1. intermetallic ReIr3 (P63/mmc): r2SCAN ħω_p 5.68 eV, Fermi velocity vF (rms) 4.43 ×10⁵ m/s, resistivity–mean free path product (ρλ) 7.59 ×10⁻¹⁶ Ω m², lowest free-carrier plasma energy 5.43 eV, Drude plasma energy (maximum over directions) 5.80 eV, ρ0λ along the best axis 7.03 ×10⁻¹⁶ Ω m²
2. silver magnesium aluminum selenide (AgMg2AlSe4) (I-42m): r2SCAN+rVV10 ratio of bulk modulus to shear modulus 3.23, longitudinal wave velocity 4.36 km/s, transverse sound velocity 2.04 km/s, average sound velocity 2.30 km/s, characteristic Debye temperature Θ 234 K, theoretical minimum κL 0.55 W m-1 K-1
3. yttrium aluminum chloride (YAl3Cl12) (P3112), (10-10) slab, top layer 2 Cl, then 2 Al, 4 Cl, 2 Cl, Y (out of YCl2) and 4 Cl, from the bulk band edges: HSE06 E_vac − E_CBM 4.0 eV
4. wurtzite ZnO: optB86b-vdW second-order elastic constant C33 209 GPa, second-order elastic constant C44 35.1 GPa, second-order elastic constant C66 38.4 GPa; vs experimental value: C33 218 GPa (zincite, single crystal, 298 K), C44 42.5 GPa (hexagonal (6mm), single crystal), C66 40 GPa (single crystal, Brillouin scattering)
5. chromium vanadium telluride (CrV2Te4) (Cm): BEEF-vdW net spin moment 0.4 μB/atom
6. Rb2Pt(CN)4 (Imma), hydrogen interstitial: DD-RSH-CAM (+1/0) donor level above the valence band 4.39 eV, (+1/0) donor level below the conduction band 1.49 eV, (0/-1) acceptor level above the valence band 4.85 eV, (0/-1) acceptor level below the conduction band 1.03 eV
7. intermetallic YCoGa6 (P4/mmm): r2SCAN ħω_p 5.00 eV, Fermi velocity vF (rms) 7.09 ×10⁵ m/s, resistivity–mean free path product (ρλ) 14.9 ×10⁻¹⁶ Ω m², lowest free-carrier plasma energy 4.44 eV, Drude plasma energy (maximum over directions) 5.26 eV, ρ0λ along the best axis 13.4 ×10⁻¹⁶ Ω m²
8. Ca4GeI4 (C2/m): r2SCAN+rVV10 main component Vzz of the EFG tensor at Ge 1.72 ×10²¹ V/m², (Vxx − Vyy)/Vzz at the Ge site 0.72, magnitude of the Ge quadrupole coupling constant 8.17 MHz, highest Ge NQR frequency 1.30 MHz
9. rhombohedral BaBiO3 (R-3): HSE06 with spin–orbit coupling intrinsic S at T = 600 K (DOS scattering model) -538 uV/K, intrinsic S at T = 900 K (DOS scattering model) -357 uV/K
10. CuAlSiTe4 (I-4), -1% biaxial strain in the (001) plane: HSE06 unit-cell parameter a 6.037 Å, unit cell dimension c 11.33 Å, calculated density 5.060 g/cm3, average nearest-neighbor distance 2.550 Å, minimum first-shell distance around Si 2.525 Å, longest Si–neighbour distance in the first coordination sphere 2.525 Å; vs experimental value: unstrained CuAlSiTe4 (tetragonal): density 4.86 g/cm³ (calculated from X-ray cell)
11. lithium barium boride (LiBaB8) (P4/nmm): r2SCAN average volume per atom 10 Å3/atom
12. intermetallic YPd4Zn8 (C2/m), neutral vacant zinc site (12-fold site), 26-atom cell, from the pure elements: r2SCAN formation enthalpy 1.4 eV
13. lanthanum iron gold carbide (La2FeAuC) (P4/mmm): r2SCAN spectral reflectance R(λ) at 450 nm 48 %, spectral reflectance R(λ) at 550 nm 49 %, spectral reflectance R(λ) at 633 nm 51 %, spectral reflectance R(λ) at 650 nm 52 %
14. Ag2RuO4 (Pnma): r2SCAN main component Vzz of the EFG tensor at Ag 4.25 ×10²¹ V/m², (Vxx − Vyy)/Vzz at the Ag site 0.82, main component Vzz of the EFG tensor at Ru -15.2 ×10²¹ V/m², (Vxx − Vyy)/Vzz at the Ru site 0.50, magnitude of the Ru quadrupole coupling constant 169 MHz, highest Ru NQR frequency 48.5 MHz
15. CH3NH3Na2InSi(BF4)2F6 (P1): r2SCAN average volume per atom 13 Å3/atom
16. magnesium gallium nitride (MgGaN) (P4/nmm), at 300 K: r2SCAN (remark: metallic, and in good metals electrons carry most of the heat; the lattice part leaves out scattering by electrons, so may be too high) κph ∥ a 10 W m-1 K-1, κL along b 10 W m-1 K-1, κL,c 8.3 W m-1 K-1